Computed values

Task: estimate the DFT-r2SCAN result for YAg4Zn2 (space group I4/mmm).
Answer: imaginary dielectric function ε2 (interband only) at 0.5 eV 101, imaginary dielectric function ε2 (interband only) at 0.75 eV 40, imaginary dielectric function ε2 (interband only) at 1 eV 36, imaginary dielectric function ε2 (interband only) at 1.25 eV 28, imaginary dielectric function ε2 (interband only) at 1.5 eV 18 and imaginary dielectric function ε2 (interband only) at 2 eV 13

Task: estimate the DFT-r2SCAN result for Ba2Ni9B6 (space group R-3c).
Answer: Ba 5p orbital occupancy per atom 5.9, occupied Ba 5p band center relative to the Fermi level -13.50 eV, Ni 3d orbital occupancy per atom 8.8, occupied Ni 3d band center relative to the Fermi level -2.05 eV, B 2p orbital occupancy per atom 2.9 and occupied B 2p band center relative to the Fermi level -4.20 eV

Task: estimate the G0W0@r2SCAN result for BaZn2O3 (space group Immm).
Answer: bandgap calculated with G0W0 3.48 eV

Task: estimate the r2SCAN+rVV10 result for the (121) surface of MgInGaSe4 (space group I-4).
Answer: surface energy σ 0.6 J m-2

Task: estimate the DFT-r2SCAN result for NpTi2O6 (space group C2/m).
Answer: me* (DOS) 9.4 mₑ, effective DOS Nc (T = 300 K) 7.2e+20 per cm³, separation between the lowest conduction band and the next one of the same spin 0.01 eV, hole mass 37 mₑ, valence-band density-of-states effective mass 16 mₑ and 300 K effective density of valence-band states NV 1.6e+21 per cm³

Q: What does r2SCAN with HSE06 band edges give for Ga vacancy in LaGaOS2 (space group Pbcm)?
A: The ZPL for capture of a valence-band hole (initial charge state -2) is 1.60 eV and the classical barrier ΔEb for non-radiative hole capture in the -2 charge state is 0.01 eV.

Q: What does r2SCAN+rVV10 with HSE06 band edges give for substitutional Ti on the In site (Ti_In) in InAs (in the growth that favours it most)?
A: The E_form at the VBM (q = +1) is 1.00 eV and the E_form at the VBM (q = 0) is 1.43 eV.

Q: What does r2SCAN+rVV10 give for NaTaOCl4 (space group C2)?
A: The distance to the convex hull is 14 meV/atom, the atomisation energy per atom is 4.60 eV per atom, the ρ is 3.86 g/cc and the ΔEf with SOC is -2.086 eV per atom.

Experiment gives CaYAlO4 (I4/mmm) a refractive index of 1.929 (at 589 nm, greatest principal value).
Q: What does DFT-r2SCAN give for CaYAlO4 (space group I4mm)?
A: The ordinary refractive index is 1.943 and the refractive index for light polarized along the c axis is 1.974.

Q: What does r2SCAN+U give for γ-Fe2WO6?
A: The phonon mean free path at 50% cumulative lattice thermal conductivity at 300 K (BTE, r2SCAN+U) is 41.7 nm and the r2SCAN+U BTE 4ph share of heat-carrying phonon scattering at T = 300 K is 6.0 %.

Task: estimate the PBE0 result for substitutional Ga on the Al site (Ga_Al) in alpha-Al2O3 (space group R-3c) (remark: some electrons of Ga_Al(-2) may be the host's own).
Answer: metastable charge-state transition level (-/2-) referenced to the VBM 7.57 eV

Q: What does DFT-r2SCAN give for Mg3ZnO4 (space group Cmmm)?
A: The dimensionless Fröhlich coupling strength for electrons is 1.65, the polaron binding energy for electrons is 135 meV, the electron polaron effective mass is 0.45 mₑ and the average longitudinal optical (LO) phonon energy is 80 meV.

Q: What does DFT-r2SCAN give for the (10-11) Zr2Ru3Sb2 surface (space group R3m) (terminated by a half layer of Sb, with Ru, Zr, Ru, Sb and Ru beneath and, on the other side, terminated by a half layer of Sb, with Zr beneath)?
A: The mean specific surface energy is 1.99 J m-2 and the directionally averaged mean tensile surface stress f is 1.9 N/m.

Experimentally, CaFeSi2O6 (C2/c) has a bulk modulus of 118 GPa (single crystal, single-crystal X-ray P-V data to 9.97 GPa).
Task: estimate the MS2 result for CaFeSi2O6 (space group C2/c).
Answer: incompressibility 133 GPa

Task: estimate the Meep, on r2SCAN result for Ba4Pb2Ti4SnNb4O24 (space group P-42m) (remark: a lower bound).
Answer: polarization extinction ratio (PER) of the wire grid at 248 nm 66.1 dB

Task: estimate the DFT-PBEsol result for In2P2S2Te3Se3 (space group P1).
Answer: E_f -0.2 eV per atom